## α-uranium trioxide in P-3m1
r2SCAN+U results
formation energy from the elements: -3.1 eV atom⁻¹
lab value: UO3 (γ): formation enthalpy -1223.8 kJ/mol (298.15 K)

## WC-type NbN in P-6m2, +2% uniaxial strain along [11-20]
PBEsol results
cell volume per atom: 11 Å³/atom
lab value: unstrained NbN (P-6m2): volume 10.44 Å³/atom (diffraction)

## CrMnB8 in C2/m, +1.2% uniaxial strain along [100]
PBE results
calculated electronic band gap: 0.0 eV

## ZnMgO2 in P4/mmm
LDA results
ΔE_mix vs. Fm-3m MgO and Fm-3m ZnO: -9.257 meV atom⁻¹

## NiBa2PoO6 in C2/m
r2SCAN+U results
ρ_calc: 7.16 g/cm3
energy above the lowest-energy combination of other phases: 16 meV atom⁻¹

## AcPo in Pm-3m
PBE results
calculated electronic band gap: 0.0 eV

## Ga5As3Sb2(010) in Cm, 6.3 Å thin film
PBE results
surface electron affinity (EA): 4.6 eV

## BeLiN in Pmn21
r2SCAN+rVV10 results
cell volume per atom: 8 Å³/atom
lab value: BeLiN (P21/c): volume 8.58 Å³/atom (diffraction)

## Os2Ru2CaB4 in P-4m2
PBE results
ρ_calc: 10.37 g/cm3
energy above the lowest-energy combination of other phases: 104 meV atom⁻¹
atomization energy per atom: 6.58 eV atom⁻¹
total density of states (TDOS) at EF: 0.73 per eV per atom

## ilmenite-type magnesium metagermanate
PBEsol results
cell volume per atom: 10 Å³/atom
lab value: volume 9.67 Å³/atom (diffraction)

## VNa4O4F in P21
r²SCAN results
high-frequency dielectric constant ε∞ (r2SCAN): 2.35

## TiCs2Se3 in Cmcm
PBE results
formation energy from the elements: -1.3 eV atom⁻¹

## Al7P3As2Sb2 in R3m, neutral Sb vacancy (site 1 of 2), 56-atom cell
optB88-vdW results
remark: doubtful
total magnetization of the cell: 0.979 μB

## wurtzite cadmium sulfide in P63mc
PBEsol results
bulk modulus B0: 61 GPa
lab value: bulk modulus 62 GPa

## InRhV2O8 in C2/m, N on O's site
r²SCAN results
acceptor emission bandwidth at RT: 0.42 eV
defect Huang-Rhys factor S: 5.2

## CsMnHP3O10 in C2
r2SCAN+U results
total magnetic moment per atom: 0.0 μ_B/atom

## rhombohedral barium titanate, uniaxial [0001] strain of +3%
PBE results
CBM effective mass: 1.23 m_e
lab value: unstrained BaTiO3 (phase not stated): electron mass 10 m_e (smallest effective mass, slightly oxygen-deficient)

## Al4PAs3 in R3m
PBE+D3 results
formation energy from the elements: -0.5 eV atom⁻¹

## TiSiC2 in P-4m2
PBEsol results
elastic constant C13: 138.6 GPa
elastic constant C33: 300.9 GPa
elastic constant C44: 47.11 GPa
isotropic Poisson ratio (VRH): 0.363
polycrystalline longitudinal elastic wave velocity vl: 8.627 km/s
polycrystalline shear wave velocity: 3.994 km/s

## NbBr2F2 in Immm
r2SCAN+rVV10 with independent particles and HSE06's gap results
high-frequency dielectric constant ε∞ in the independent-particle approximation: 4.45
theoretical maximum solar cell efficiency for a film 500 nm thick: 2.0 %

## HfHgCl4 in C2/c
r²SCAN results
CBM effective mass: 4.11 m_e

## La2CaGeI4 in P-3m1
r2SCAN+rVV10 results
ρ_calc: 4.83 g/cm3
energy above the lowest-energy combination of other phases: 1 meV atom⁻¹
atomization energy per atom: 4.19 eV atom⁻¹

## Al2PdRh in Fm-3m
r²SCAN results
formation energy from the elements: -1.0 eV atom⁻¹

## CuPt-type AgPd
linear response in PBEsol results
electron-phonon coupling constant: 0.13

## CdFe2O4 in R3m
r2SCAN+U results
cell volume per atom: 12 Å³/atom

## zinc-blende ZnS in F-43m, +3% biaxial strain in the (001) plane
PBEsol results
remark: without LO-TO splitting
maximum zone-center phonon frequency (no LO-TO splitting): 270 cm⁻¹
lab value: unstrained ZnS (F-43m): highest zone-centre phonon 277.5 cm⁻¹ (16 K, Raman scattering)

## TiMgS3 in R-3
PET-OMAD-S (machine-learned potential) results
cell volume per atom: 19 Å³/atom

## Li paired with O in Ga21In15N36 of 10 nm thickness
HSE06 multiphonon and radiative capture coefficients in Shockley-Read-Hall statistics results
log₁₀ of the SRH-limited carrier lifetime: -7.69 s

## Al3GaB4N8 in Pmm2
HSE06@PBE results
calculated electronic band gap: 3.7 eV

## FeBiSr2O6 in P21/c
r2SCANh results
formation energy from the elements: -2.1 eV atom⁻¹

## cubic perovskite HgCsF3, 2.5 GPa
r²SCAN results
length of lattice vector a: 4.540 Å
ρ_calc: 6.928 g/cm3
mean NN distance: 2.458 Å
shortest center-to-vertex distance in the F coordination polyhedron: 2.270 Å
d_max from F to its first coordination shell: 2.270 Å
relative volume change: -3.659 %
lab value: HgCsF3 (Pm-3m) at ambient pressure: a = 4.57 Å

## NbGeSb in P4/nmm
r²SCAN results
ρ_calc: 8.30 g/cm3
energy above the lowest-energy combination of other phases: -47 meV atom⁻¹
total density of states (TDOS) at EF: 0.24 per eV per atom